Computed values

According to r²SCAN+rVV10 shifted to the HSE06 gap, orthorhombic TaCl2F2 [Immm, no. 71] has a n (E ∥ a, λ = 589 nm) of 2.38, a refractive index at 589 nm for light polarized along b of 1.79 and a n_c(589 nm) of 1.91.
According to DFT-r2SCAN, tetragonal Au5AgPd4 [P4/mmm, no. 123] has an optical absorption per unit volume of a small spherical particle in water between 400 and 700 nm of 22 μm²/μm³ and an optical absorption per unit volume of a small spherical particle in water between 700 and 1350 nm of 4.4 μm²/μm³.
According to DFT-PBEsol, W substituting for V in NbVAl6 [P4/mmm] (1 in 4) has an electronic DOS in a window of about ±0.4 eV centered on the Fermi energy of 0.253 states/eV per atom.
According to DFT-HSE06, a randomly mixed alloy of Hg0.486Zn0.514Se [F-43m, no. 216] has a calculated energy band gap of 1.00 eV.
At the DFT-r2SCAN level, tetragonal Th2PbN2 [I4/mmm, no. 139] shows a real part of the dielectric function at 633 nm of 6.2 and an imaginary relative permittivity (2nk) at 633 nm of 1.2.
At the DFT-r2SCAN level, orthorhombic Ga3Zn5 [Cmmm, no. 65] shows a Zn 3d orbital occupancy per atom of 10, an E_F-referenced center of mass of the occupied Zn 3d partial DOS of -7.91 eV, a Ga 4s orbital occupancy per atom of 1.5, an E_F-referenced center of mass of the occupied Ga 4s partial DOS of -6.38 eV, a Ga 4p orbital occupancy per atom of 2.9 and an E_F-referenced center of mass of the occupied Ga 4p partial DOS of -4.33 eV.
According to r²SCAN+rVV10 with HSE06 band edges, a N_S center in monoclinic P2S7 [P21/c, no. 14] (Wyckoff site 4e at 0.03, 0.65, 0.82, growth conditions giving the lowest defect formation energy) has an energy of formation for net charge +1 with the electron chemical potential at the VBM of 1.37 eV, an energy of formation for net charge 0 with the electron chemical potential at the VBM of 2.46 eV and an energy of formation for net charge -1 with the electron chemical potential at the VBM of 3.23 eV.
At the r²SCAN with HSE06 band edges level, an O_i center in hexagonal silver cobalt oxide (AgCoO2) [P63/mmc, no. 194] (optimal growth conditions for forming the defect) (remark: further charges may be stable) shows a defect formation energy E^f for a mid-gap Fermi level of 3.49 eV.
According to DFT-r2SCAN, monoclinic Pt6Si5 [P21/m, no. 11] (temp. 300 K) (remark: metallic, and in good metals electrons carry most of the heat; the lattice part leaves out scattering by electrons, so may be too high) has a PBEsol Wiedemann-Franz electronic thermal conductivity κ_el at room temperature of 17 W m-1 K-1, a κ_L of 2.0 W m-1 K-1, an isotope-pure lattice thermal conductivity (LTC) of 2.1 W m-1 K-1, a lattice thermal conductivity κ_L for 100 nm grains of 1.5 W m-1 K-1, a lattice contribution to the thermal diffusivity of 0.84 mm²/s, a volumetric heat capacity at constant volume of 2.45 MJ/(m³ K) and a heat-capacity-weighted anharmonic linewidth-to-frequency ratio in percent of 3.3.
According to MS2, TiVO4 [Pmc21] (remark: doubtful: it includes the strain energy of another functional's geometry) has a ΔH_f of -2.80 eV per atom.
At the r²SCAN with spin–orbit coupling level, orthorhombic SnNiAgS4 [Imma, no. 74] shows a spin-only saturation magnetization μ₀M_s of 0.08 T.
According to r²SCAN+rVV10, tetragonal In2CuAgTe4 [I-4, no. 82] has a u_rms,∥c(Te, 298 K) of 0.124 Å and an rms displacement of Te perpendicular to c at 298 K of 0.123 Å.
According to rev-vdW-DF2, Ga7PAs6 [R3m] has an average electron effective mass of 0.03 mₑ.
According to DFT-r2SCAN, monoclinic AuAg6Pt2 [C2/m, no. 12] has a reflectance at a wavelength of 450 nm of 53 %, a reflectance at a wavelength of 550 nm of 58 %, a reflectance at a wavelength of 633 nm of 64 % and a reflectance at a wavelength of 650 nm of 65 %.
At the DFT-r2SCAN level, a Zr_Hf center (8-fold site) in hexagonal Sn3Hf5 [P63/mcm, no. 193] (site fraction 1/20) shows a unit cell dimension a of 8.408 Å, a length of lattice vector c of 5.717 Å, an average nearest-neighbor distance at the 8-coordinate dopant site of 2.939 Å and a per-atom volume change ΔV/V_0 of 0.216 %.
At the r²SCAN+rVV10 level, hexagonal LaBr2F [P63/mmc, no. 194] shows an electric field gradient V_zz at La of 14.3 ×10²¹ V/m², a (V_xx − V_yy)/V_zz at the La site of 0.00, a magnitude of the La quadrupole coupling constant of 71.2 MHz, a position of the highest-frequency peak in the lanthanum NQR spectrum of 15.2 MHz, an electric field gradient V_zz at Br of 1.95 ×10²¹ V/m² and a (V_xx − V_yy)/V_zz at the Br site of 0.00.
According to dielectric-dependent PBE0, a-Sc0.8Mg0.2O1.4 in contact with 4H-SiC (remark: a learned potential made the glass) has a calculated band gap of the dielectric of 5.965 eV.
At the DFT-r2SCAN level, tetragonal CuCo2Ta [P4/mmm, no. 123] shows a magnetization M of 0.00 Bohr magnetons per atom.
At the r²SCAN+rVV10 level, monoclinic As3Cl11 [Cm, no. 8] shows an energy above hull (E_hull) of 46 meV per atom, an atomization energy per atom of 2.45 eV per atom and a crystal density of 2.31 g cm⁻³.
At the DFT-r2SCAN level, brownmillerite-type In2Sr2O5 (biaxial ε_∥ = -2.4%, (100) plane) shows a unit cell dimension a of 16.27 Å, a b of 5.921 Å, a length of lattice vector c of 5.697 Å, a crystal density of 5.868 g cm⁻³, a ⟨d_NN⟩ of 2.148 Å and a shortest In–X distance (X in the first shell) of 2.026 Å. Experiment gives In2Sr2O5 (Ima2) a = 15.84, b = 6.049, c = 5.81 Å (diffraction, on the paper's own axes).
At the PBE0 level, the V_Al-Mg_Al complex in wurtzite aluminum nitride [P63mc, no. 186] (remark: Mg_Al–v_Al(-4) may not be converged; Mg_Al–v_Al can rearrange into a lower defect) shows a transition level (4-/3-) above E_v of 3.77 eV.
At the LDA (VWN) level, tetragonal Al4Au5Hf [P4/mmm, no. 123] (keeping the HfIr5Al4 lattice) shows an electronic DOS in a window of about ±0.2 eV centered on the Fermi energy of 0.359 states/eV per atom.
At the DFT-r2SCAN level, tetragonal RhNi3Sc2Si4 [P-4m2, no. 115] shows a reflectance at a wavelength of 450 nm of 48 %, a reflectance at a wavelength of 550 nm of 47 %, a reflectance at a wavelength of 633 nm of 49 % and a reflectance at a wavelength of 650 nm of 50 %.
According to DFT-r2SCAN, triclinic GaPO3Se [P1, no. 1] (remark: signs depend on the cell's orientation) has a r33 of 0.35 pm/V, a r43 of -0.30 pm/V, a r12 of -0.22 pm/V, a r51 of -0.15 pm/V, a r23 of 0.04 pm/V and a r32 of 0.03 pm/V.
According to DFT-r2SCAN, LiMn(PO4)(OH) [P-1] (remark: without scattering by spins) has a κ_ph,a (300 K, r2SCAN BTE) of 5.46 W m-1 K-1, a lattice thermal cond. κ_latt ∥ b (T = 300 K, r2SCAN, Boltzmann eq.) of 5.39 W m-1 K-1, a c-axis κ_lat at room temperature from first-principles Boltzmann transport (r²SCAN) of 4.60 W m-1 K-1, an isotopically pure average lattice thermal conductivity at room temperature (r2SCAN, BTE) of 5.38 W m-1 K-1 and a largest eigenvalue of κ_lat (r2SCAN, phonon BTE, T = 300 K) of 6.63 W m-1 K-1.
According to DFT-r2SCAN, wolframite-type gallium tantalate (temperature: 300) has a largest eigenvalue of κ_lat (r2SCAN, phonon BTE, T = 300 K) of 11.81 W m-1 K-1, an isotopically pure average lattice thermal conductivity at room temperature (r2SCAN, BTE) of 9.55 W m-1 K-1, a proportion of heat-carrying phonon scattering due to four-phonon interactions in an r2SCAN BTE calculation at room temperature of 3.6 %, a phonon mean-free-path at a normalised accumulated thermal conductivity of 0.5 at room temperature (Peierls–Boltzmann equation, r²SCAN) of 37.9 nm, a κ_ph,a (300 K, r2SCAN BTE) of 9.95 W m-1 K-1 and a lattice thermal cond. κ_latt ∥ b (T = 300 K, r2SCAN, Boltzmann eq.) of 6.82 W m-1 K-1.
At the r²SCAN with spin–orbit coupling level, holes in Ag3CrO4F [P-43m] (remark: The undoped crystal's own electrons and holes change the coefficient by 10 μV/K or more up to 10¹⁸ per cm³ at 900 K, and the second set's often at heavier doping and lower temperature too. Those values hang on the gap, and on giving electrons and holes the same relaxation time. r2SCAN usually makes a gap too narrow. HSE06 gives these bands a gap of 2.45 eV) shows a Seebeck coefficient at room temperature and a carrier concentration of 1e+18 cm⁻³ of 640 μV/K, a Seebeck coefficient at room temperature and a carrier concentration of 1e+19 cm⁻³ of 442 μV/K, a Seebeck coefficient at room temperature and a carrier concentration of 1e+20 cm⁻³ of 249 μV/K and a Seebeck coefficient at room temperature and a carrier concentration of 1e+21 cm⁻³ of 90 μV/K.
According to r²SCAN+U, monoclinic Ni3CrP4O16 [Pm, no. 6] has a ΔH_f of -1.95 eV per atom.
According to r²SCAN with spin–orbit coupling, free carriers (electrons) in orthorhombic YBa2GeS5 [Cmc21, no. 36] (remark: The undoped crystal's own electrons and holes change the coefficient by 10 μV/K or more up to 10²⁰ per cm³ at 300 K, up to 10²¹ at 600 K and up to 10²¹ at 900 K, and the second set's often at heavier doping and lower temperature too. Those values, of which some even have their sign reversed, hang on the overlap, and on giving electrons and holes the same relaxation time. r2SCAN can close a real gap. HSE06 gives these bands no gap) has a (PF/τ)_max (300 K) of 0.038 ×10¹⁰ W/(m K² s).
At the PBEsol+DMFT at 600 K with a fixed double counting level, cubic Pd6RhCoY8Sb8 [F-43m, no. 216] (double counting: fixed, bands: pbesol, kelvin: 600) shows a magnetic-ion share of the DMFT DOS at the gap edge where that share is smaller (0 if gapless or if a wide band sets the gap) of 0.00 %.
At the r²SCAN+rVV10 level, SnGeTe2 [R3m] shows an elastic stiffness C11 of 64.1 GPa, an elastic stiffness C12 of 23.1 GPa, an elastic stiffness C13 of 15.2 GPa, an elastic stiffness C33 of 28.9 GPa, an elastic stiffness C44 of 13.5 GPa and an elastic stiffness C14 of -4.1 GPa.
At the r²SCAN with spin–orbit coupling level, free carriers (electrons) in monoclinic Ca3Ge2As4 [P21/c, no. 14] (remark: The undoped crystal's own electrons and holes change the coefficient by 10 μV/K or more up to 10¹⁸ per cm³ at 900 K, and the second set's often at heavier doping and lower temperature too. Those values hang on the gap, and on giving electrons and holes the same relaxation time. r2SCAN usually makes a gap too narrow. In the DFT code and without spin-orbit coupling, HSE06 gives these bands a gap of 1.22 eV) shows a Seebeck coefficient at 600 K and a carrier concentration of 1e+18 cm⁻³ of -625 μV/K, a Seebeck coefficient at 600 K and a carrier concentration of 1e+19 cm⁻³ of -428 μV/K, a Seebeck coefficient at 600 K and a carrier concentration of 1e+20 cm⁻³ of -234 μV/K and a Seebeck coefficient at 600 K and a carrier concentration of 1e+21 cm⁻³ of -63 μV/K.